crystal & symmetry & case & experiment & method & volume [Å³/atom] \\
\hline
wurtzite zinc telluride & #186 & +1.6% uniaxial strain along [0001] & unstrained ZnTe (P63mc): volume = 27.59 Å³/atom (diffraction) & DFT (LDA) & 27.6 \\
KAsF$_{6}$ (potassium hexafluoroarsenate(V)) & #166 & - & volume = 14.11 Å³/atom (diffraction) & DFT (PBEsol) & 14.4 \\
cesium potassium silver arsenide (Cs$_{2}$K$_{3}$AgAs$_{2}$) & #166 & - & - & r²SCAN+rVV10 & 34.4 \\
PdPt3 & Pm-3m & - & - & SevenNet-l3i5 (machine-learned potential) & 15.6 \\
ErIr4B4 & #13 & - & - & DFT (PBE) & 12.8 \\
periclase (magnesia) & - & -1.6% uniaxial strain along [001] & unstrained MgO (Fm-3m): volume = 9.34 Å³/atom (diffraction) & PET-OMAD-S (machine-learned potential) & 9.3 \\
strontium zinc nitride (SrZn$_{2}$N$_{2}$) & #62 & - & - & DFT (r2SCAN) & 13.2 \\
FeSi-type osmium monosilicide & - & - & volume = 13.22 Å³/atom (diffraction) & DFT (PBE) & 13.7 \\